{"formula": "orthorhombic WBi2O6", "sg": "Pca2_1", "case": "neutral missing oxygen atom, O-rich", "xc": "r2SCAN", "defect formation energy [eV]": 3.85}
{"formula": "trigonal VSr3Si2O8", "sg": "P-3m1", "xc": "r2SCAN+U", "CBM effective mass [m₀]": 0.46}
{"formula": "hexagonal ZrHfSi", "sg": "P-62m", "xc": "r2SCAN", "Hf 5d PDOS per atom integrated over occupied states": 3.1, "hafnium 5d band centre (filled states only, Fermi level at zero) [eV]": -1.79, "Zr 4d PDOS per atom integrated over occupied states": 3.1, "zirconium 4d band centre (filled states only, Fermi level at zero) [eV]": -1.49, "Si 3p PDOS per atom integrated over occupied states": 3.0, "silicon 3p band centre (filled states only, Fermi level at zero) [eV]": -2.72}
{"formula": "orthorhombic RuZrSc", "sg": "Cmcm", "xc": "r2SCAN", "stiffness coefficient c44 [GPa]": 67.9, "stiffness coefficient c55 [GPa]": 46.2, "stiffness coefficient c66 [GPa]": 63.5}
{"formula": "monoclinic PbThCs2SeS3", "sg": "Pm", "xc": "r2SCAN", "remark": "doubtful", "directional harmonic mean hole mass ⟨1/m_h*⟩⁻¹ [m₀]": 0.574}
{"formula": "GeSnTe2", "sg": "P4/mmm", "case": "+4.5% shear strain between [001] and [110]", "xc": "HLE17", "589 nm reflectivity [%]": 68.83, "n(589 nm)": 4.045, "589 nm extinction coefficient": 5.144, "n(193 nm)": 1.473, "193 nm extinction coefficient": 0.872}
{"formula": "trigonal SnPbK2As2", "sg": "P3m1", "xc": "HSE06", "lattice constant a [Å]": 4.199, "unit-cell parameter c [Å]": 12.84, "ρ [g/cm3]": 4.694, "average nearest-neighbour interatomic distance [Å]": 2.943, "minimum interatomic distance [Å]": 2.749}
{"formula": "V2P", "sg": "Pnma", "case": "(210) surface, ending in P over V", "xc": "r2SCAN", "WF [eV]": 4.44}
{"formula": "monoclinic V2CaO6", "sg": "C2/m", "case": "electron transport", "xc": "HSE06 + SOC", "remark": "The electrons are so heavy that they may hop rather than move in bands, which the calculation assumes", "Seebeck coefficient (1e+18 cm⁻³ doping, 900 K) [μV/K]": -895, "Seebeck coefficient (1e+19 cm⁻³ doping, 900 K) [μV/K]": -697, "Seebeck coefficient (1e+20 cm⁻³ doping, 900 K) [μV/K]": -499, "Seebeck coefficient (1e+21 cm⁻³ doping, 900 K) [μV/K]": -299}
{"formula": "monoclinic ZrNa2SiO5", "sg": "P2_1/c", "xc": "r2SCAN", "ΔH_f [eV atom⁻¹]": -2.96}
{"formula": "monoclinic C9H4N3OSTl", "sg": "P2_1/c", "xc": "r2SCAN+rVV10", "EFG tensor eigenvalue V_zz for Tl [×10²¹ V/m²]": 9.81, "asymmetry parameter of the electric field gradient at Tl": 0.89, "EFG tensor eigenvalue V_zz for O [×10²¹ V/m²]": -19.0, "asymmetry parameter of the electric field gradient at O": 0.97, "modulus of the oxygen nuclear quadrupole coupling e²Qq/h [MHz]": 11.8, "position of the highest-frequency peak in the oxygen NQR spectrum [MHz]": 3.13}
{"formula": "tetragonal CuFeAg2As2O8", "sg": "P-4", "xc": "PBEsol", "polycrystalline shear modulus in the Voigt-Reuss-Hill approximation [GPa]": 19.35, "Hill Young's modulus E_H [GPa]": 52.37, "C11 [GPa]": 156.1, "C12 [GPa]": 99.02, "C13 [GPa]": 52.71, "C33 [GPa]": 38.22}
{"formula": "monoclinic Ag2TeS3", "sg": "Cc", "case": "silver antisite on the tellurium site", "xc": "r2SCAN with HSE06 band edges", "charge-state transition level (0/−) referenced to the VBM [eV]": 1.13, "charge-state transition level (0/−) under the CBM [eV]": 1.14}
{"formula": "karrooite (MgTi2O5)", "sg": "Cmcm", "experiment": "formation enthalpy = -2509 kJ/mol (298 K, NIST-JANAF thermochemical tables)", "xc": "r2SCAN", "ΔH_f [eV atom⁻¹]": -3.27}
{"formula": "C15 Cr2Zr", "sg": "Fd-3m", "xc": "rev-vdW-DF2", "site-resolved spin magnetic moment of Cr [μB]": 0.00}
{"formula": "tetragonal Zn2Cd3S5", "sg": "I-4m2", "xc": "PBEsol", "computed band gap [eV]": 1.28}
{"formula": "tetragonal Sn3ZnPt4Sr2", "sg": "P-4m2", "xc": "r2SCAN", "volume-normalized absorption cross section of a small nanosphere in water (400–700 nm) [μm²/μm³]": 27, "volume-normalized absorption cross section of a small nanosphere in water (700–1350 nm) [μm²/μm³]": 6.3}
{"formula": "half-Heusler SnAuHo", "case": "free holes", "xc": "r2SCAN + SOC", "remark": "The undoped crystal's own electrons and holes change the coefficient by 10 μV/K or more up to 10²⁰ per cm³ at 300 K, up to 10²⁰ at 600 K and up to 10²⁰ at 900 K, and the second set's often at heavier doping and lower temperature too. Those values, of which some even have their sign reversed, hang on the overlap, and on giving electrons and holes the same relaxation time. r2SCAN can close a real gap. In the DFT code and without spin-orbit coupling, HSE06 gives these bands a gap of 0.21 eV", "largest ratio of power factor to scattering time at 300 K [×10¹⁰ W/(m K² s)]": 3.7, "largest ratio of power factor to scattering time at 600 K [×10¹⁰ W/(m K² s)]": 11, "largest ratio of power factor to scattering time at 900 K [×10¹⁰ W/(m K² s)]": 23}
{"formula": "monoclinic Ga3Cu2Ba3", "sg": "C2/m", "xc": "r2SCAN", "real part of the dielectric function at 633 nm": -5.9, "imaginary dielectric function ε_2(633 nm)": 14}
{"formula": "HPOF2", "sg": "Pbca", "xc": "r2SCAN+rVV10", "mean Bader charge on hydrogen atoms [e]": -0.49, "mean Bader charge on phosphorus atoms [e]": 3.64, "mean Bader charge on oxygen atoms [e]": -1.51, "mean Bader charge on fluorine atoms [e]": -0.83}
{"formula": "a-Ni55N31Si14", "xc": "r2SCAN", "remark": "a learned potential made the glass", "mass density [g/cm3]": 6.42}
{"formula": "C4H10Cl2S2Zn", "sg": "P21/c", "xc": "r2SCAN+rVV10", "avg. Bader vol. (Zn) [Å^3]": 12.7, "avg. Bader vol. (C) [Å^3]": 9.8, "avg. Bader vol. (H) [Å^3]": 6.2, "avg. Bader vol. (S) [Å^3]": 22.4, "avg. Bader vol. (Cl) [Å^3]": 33.1}
{"formula": "cubic Pt7Ni", "sg": "Fm-3m", "xc": "HSE06", "computed band gap [eV]": 0.00}
{"formula": "monoclinic YbCaI4", "sg": "C2/m", "xc": "r2SCAN+rVV10", "CBM effective mass [m₀]": 0.66}
{"formula": "orthorhombic Ru5Nb3", "sg": "Cmmm", "xc": "r2SCAN", "volume [Å^3/atom]": 15.2}
{"formula": "orthorhombic PtIrMoV", "sg": "Pmmm", "xc": "r2SCAN", "remark": "metallic, and in good metals electrons carry most of the heat", "Pugh's ratio B/G": 1.76, "longitudinal speed of sound [km/s]": 5.84, "S-wave velocity V_S [km/s]": 3.32, "mean sound velocity v_m [km/s]": 3.69, "Debye temperature [K]": 452, "glass limit of κ_lat [W/m-K]": 1.2}
{"formula": "hexagonal AlNiLa3S7", "sg": "P6_3", "case": "Al_Ni–Ni_Al double antisite, charge: 0", "xc": "r2SCAN", "site-exchange energy for two neighboring atoms [eV]": 1.29}
{"formula": "Al(001)/B-terminated TaB2(0001)", "xc": "r2SCAN+rVV10", "work of separation [J/m^2]": 2.43, "W_adh (upper limit 2 × metal surface energy) [J/m^2]": 2.39, "contact angle (CA) [°]": 0, "equilibrium interface separation d_eq [Å]": 2.01}
{"formula": "orthorhombic Bi3As", "sg": "Pmm2", "xc": "r2SCAN+rVV10", "shortest Bi–As bond length [Å]": 2.81, "closest Bi–Bi contact distance [Å]": 2.99}
{"formula": "monoclinic AlPtCa2O6", "sg": "P2_1/c", "xc": "r2SCAN", "mean Bader charge on calcium atoms [e]": 1.60, "mean Bader charge on platinum atoms [e]": 1.78, "mean Bader charge on aluminum atoms [e]": 2.60, "mean Bader charge on oxygen atoms [e]": -1.26}
{"formula": "RhIn6Sb2", "sg": "P-62m", "xc": "r2SCAN+rVV10", "real part of the dielectric function at 633 nm": -16, "imaginary dielectric function ε_2(633 nm)": 30}
{"formula": "Cs2NaYbI6", "sg": "Fm-3m", "xc": "r2SCAN+rVV10", "asymmetry parameter of the electric field gradient at I": 0.22, "modulus of the iodine nuclear quadrupole coupling e²Qq/h [MHz]": 219, "position of the highest-frequency peak in the iodine NQR spectrum [MHz]": 65.0}